We ran HSE06+SOC on holes in Mg2HfO4 (C2/m) and found that its Seebeck coefficient (1e+18 cm⁻³ doping, 600 K) is 680 μV/K, its Seebeck coefficient (1e+19 cm⁻³ doping, 600 K) is 482 μV/K, its Seebeck coefficient (1e+20 cm⁻³ doping, 600 K) is 293 μV/K and its Seebeck coefficient (1e+21 cm⁻³ doping, 600 K) is 155 μV/K.
We ran r²SCAN+rVV10 on AgC5O3NH4S (C2) and found that its computed VBM–CBM gap is 2.52 eV.
We ran HSE06 on InSiS3 (P1) and found that its computed E_g^dir is 3.62 eV and its computed band gap with SOC is 3.54 eV.
We ran r2SCAN on Li6BaPt6 (Immm) and found that its crystal density is 10.36 g/cm^3, its energy relative to competing phases is 5 meV per atom, its cohesive energy (E_coh) is 4.19 eV/atom and its D(E_F) is 0.30 per eV per atom.
When Cu3Se2 (R32) is calculated with MACE-MPA-0 (machine-learned potential), the V/N is 17.4 A^3/atom. Experiment gives Cu3Se2 (P-421m) a volume of 17.56 Å³/atom (diffraction).
We ran r²SCAN+rVV10 on Tl3Sn2TaS6 (C2/m) and found that its m_e* is 1.00 m_e.
We ran HSE06 on C11H12F2O4 (C2) and found that its computed VBM–CBM gap is 4.96 eV.
We ran r2SCAN on LaAlMoO6 (P312) and found that its slope of E_g versus pressure is 0.5 meV/GPa, its computed derivative of the band gap with respect to ln V is -0.07 eV, its computed rate of change of the minimum vertical gap with the natural logarithm of volume is -0.07 eV and its bulk modulus is 146 GPa.
When Rh5GaB2 (Immm) is calculated with r2SCAN, the bulk modulus is 233 GPa.
We ran r²SCAN+SOC on Cu2BeSnTe4 (I-4) (remark: The undoped crystal's own electrons and holes change the coefficient by 10 μV/K or more up to 10¹⁸ per cm³ at 300 K, up to 10¹⁹ at 600 K and up to 10²⁰ at 900 K, and the second set's often at heavier doping and lower temperature too. Those values, of which some even have their sign reversed, hang on the gap, and on giving electrons and holes the same relaxation time. r2SCAN usually makes a gap too narrow. HSE06 gives these bands a gap of 0.57 eV) and found that its ratio of a-axis electrical conductivity to relaxation time at room temperature without doping is 0.15 ×10¹⁸ per Ω m s, its ratio of a-axis electrical conductivity to relaxation time at 600 K without doping is 1.3 ×10¹⁸ per Ω m s, its ratio of a-axis electrical conductivity to relaxation time at 900 K without doping is 3.6 ×10¹⁸ per Ω m s, its undoped conductivity σ along lattice vector c divided by scattering time τ at room temperature is 0.13 ×10¹⁸ per Ω m s, its undoped conductivity σ along lattice vector c divided by scattering time τ at 600 K is 1.2 ×10¹⁸ per Ω m s and its undoped conductivity σ along lattice vector c divided by scattering time τ at 900 K is 3.2 ×10¹⁸ per Ω m s.
We ran r2SCAN on TiVWCr (F-43m) and found that its real part of the dielectric constant at a wavelength of 633 nm is 6.9 and its ε″(633 nm) is 23.
We ran r2SCAN on BaAg5In (I-4m2) and found that its real part of the dielectric constant at a wavelength of 633 nm is -13 and its ε″(633 nm) is 11.
When Mg2PdPt5 (Pbam) is calculated with r2SCAN, the shear modulus is 74.1 GPa, the E-modulus is 197 GPa, the Poisson coefficient is 0.33, the crystal density is 15.5 g/cm^3, the bulk modulus is 193 GPa and the universal anisotropy index A^U is 0.64.
We ran r²SCAN with HSE06 band edges on a monovacancy (VGe) in type-II clathrate germanium (at (0.12, 0.12, 0.12) on Wyckoff site 8a, growth optimized to form this defect) (remark: In silicon so small a cell misses the pairing of the vacancy's bonds, so +1 comes out stable, which it isn't, and in r2SCAN the levels were 0.4 eV off) and found that its defect formation energy at the valence band maximum (q = +2) is 2.40 eV, its defect formation energy at the valence band maximum (q = +1) is 2.81 eV, its defect formation energy at the valence band maximum (q = 0) is 3.30 eV, its defect formation energy at the valence band maximum (q = -1) is 4.61 eV and its defect formation energy at the valence band maximum (q = -2) is 6.13 eV.
When the (110) surface of zinc-blende GaAs (F-43m) (atoms: as cut, against: water) is calculated with r²SCAN+rVV10, the surface semilocal ionization energy is 5.03 eV and the surface electron affinity E_ea calculated with a semilocal XC functional is 3.99 eV. In the lab, it shows a surface ionisation energy of 5.56 eV ((110) face) and a surface electron affinity of 4.07 eV (single crystal, (110) face, photoelectric threshold minus gap).
We ran r2SCAN on Rb2CrAgH6 (P-3m1) and found that its electron DOS effective mass is 4.6 m_e, its effective density of states in the conduction band at room temperature is 2.5e+20 per cm³, its gap to the next-higher conduction band in the same spin channel is 0.99 eV, its hole mass is 2.6 m_e, its effective hole mass for density of states calculations is 3.9 m_e and its N_V (300 K) is 2e+20 per cm³.
When TiFe4Au (F-43m) is calculated with PBEsol (remark: doubtful), the magnetization M is 1.11 μB per atom.
When KPbPuBr6 (P42nm) is calculated with r²SCAN+U, the V/N is 39.2 A^3/atom.
We ran r2SCAN on the GdLu3O6 (100) surface (Ibca) and found that its specific surface energy is 1.85 J m⁻².
We ran r2SCAN on AcRh2Sn (R-3m) and found that its computed band gap with SOC is 0.00 eV.
We ran r2SCAN on Ni50Pd50 metallic glass (remark: a learned potential made the glass; some cells are partly ordered) and found that its volumetric mass density is 10.5 g/cm^3.
When Cs2Sb (Pnma) (geometry optimized at the r²SCAN+rVV10 level) is calculated with CAM-B3LYP, the computed VBM–CBM gap is 3.22 eV.
When CaZrTeO6 (P312) is calculated with PET-OMat-S (machine-learned potential), the lowest optical phonon frequency at Γ (imaginary shown as negative) is 85.62 cm-1.
When PbSb2S4 (R-3m) is calculated with rev-vdW-DF2, the V/N is 25.4 A^3/atom.